Benchmark for xifengite (Fe5Si3)

Formation energy: lab: -245 kJ/mol, or -0.317 eV/atom (formation enthalpy, 298 K); -244.8 kJ/mol, or -0.3171 eV/atom (formation enthalpy) | calculated: PET-OMat-S (machine-learned potential) -0.38 eV/atom; PBE -0.384 eV/atom; r²SCAN+rVV10 -0.257 eV/atom; r²SCAN -0.241 eV/atom; vdW-DF-C09 -0.412 eV/atom
Bulk modulus: lab: 172 GPa (Synchrotron XRD to 96 GPa) | calculated: r²SCAN 180 GPa
Volume: lab: 11.58 Å³/atom (diffraction) | calculated: r²SCAN 11.42 Å³/atom; PBE 11.36 Å³/atom; r²SCAN+rVV10 11.33 Å³/atom; vdW-DF-C09 11.11 Å³/atom; PET-OMat-S (machine-learned potential) 11.32 Å³/atom; CHGNet 0.3.0 (machine-learned potential) 11.12 Å³/atom; PBEsol 10.96 Å³/atom